- MnGa4 in Im-3m: DFT-r2SCAN density ρ 6.42 g/cm^3, energy above the convex hull of competing phases -36 meV/atom, cohesive energy of the solid 3.06 eV/atom, DOS(EF) 0.22 per eV per atom
- NbNiGa in F-43m: DFT-r2SCAN density ρ 7.90 g/cm^3, energy above the convex hull of competing phases -11 meV/atom, cohesive energy of the solid 5.08 eV/atom
- SrZn2P2 in P-3m1: HSEsol computed smallest direct band-gap energy Eg,dir 1.74 eV, density ρ 4.64 g/cm^3, energy above the convex hull of competing phases -103 meV/atom [experimental value: smallest direct gap 1.89 eV (powder, diffuse reflectance)]
- PaIr2Ga in P63/mmc: DFT-PBEsol ΔEf -0.7 eV/atom
- Cs2NaBi in F-43m: r2SCAN+rVV10 ΔEf -0.5 eV/atom
- YScCl3 in C2/m: r2SCAN+rVV10 net spin moment 0.0 μB per atom
- ε-dititanium nitride (100) in P42/mnm, 12.4-Å-thick slab: optB86b-vdW vacuum work function 3.5 eV
- SrCa5Sn3 in Cccm: DFT-PBE average volume per atom 37 A^3/atom
- α-nickel(II) sulfide in P63/mmc: DFT-r2SCAN resistivity–mean free path product in the basal plane 15.59 10⁻¹⁶ Ω m², ρ0λ along c 7.328 10⁻¹⁶ Ω m²
- TaTiC2 in P-4m2: DFT-r2SCAN resistivity ρ at 300 K 15 uOhm cm
- TaW in Cmmm: EAM (force field) Voigt–Reuss–Hill shear modulus 104.6 GPa, E_VRH 275.0 GPa, polycrystalline Poisson's ratio ν (Hill average) 0.315, longitudinal sound speed in the polycrystalline material 4.628 km/s, shear sound speed (polycrystalline) 2.406 km/s, Debye temperature from elastic constants 313.2 K
- LiAgBeF4 in I-4: r2SCAN+rVV10 ΔEf -2.7 eV/atom
- SrCd in Pm-3m, +1.12% shear strain between [001] and [110]: DFT-r2SCAN computed band-gap energy 0.0 eV
- baddeleyite-type TaNO (010), 7.6-Å-thick slab: PET-OMAD-S (machine-learned potential) surface formation energy 3.2 J/m2
- SrCaVO4 in P4/nmm: r2SCAN+U density ρ 4.53 g/cm^3, energy above the convex hull of competing phases 32 meV/atom
- Sb4SeSTe4 in Pm, two-dimensional crystal, thickness 1 layer: DFT (LDA) energy of cleavage 0.3 J/m2
- LiCu2(BF4)F4 in P21/c: r2SCAN+rVV10 density ρ 3.82 g/cm^3, cohesive energy of the solid 4.41 eV/atom
- BaCoIO6 in P312: DFT-r2SCAN static relative permittivity 10
- gallium arsenide: DFT (LDA) average volume per atom 22 A^3/atom [experimental value: volume 22.59 Å³/atom (diffraction)]
- TaAl2 in I4/mmm: DFT-PBEsol near-Fermi-level density of states (DOS, window half-width ≈ 0.2 eV) 0.664 states/eV per atom, average electron speed at the Fermi level 5.268 10⁵ m/s
- B3O4F in P21: DFT-r2SCAN average volume per atom 8 A^3/atom
- Cs2HgNiCl6 in I4/mmm: DFT-HSE06 computed band-gap energy 2.5 eV
- Sr2FeSbO6 in C2/m: r2SCAN+U density ρ 5.97 g/cm^3, energy above the convex hull of competing phases -41 meV/atom
- ReAlGe in P4/nmm: DFT-r2SCAN shear modulus of elasticity 161 GPa, Young's modulus of elasticity 383 GPa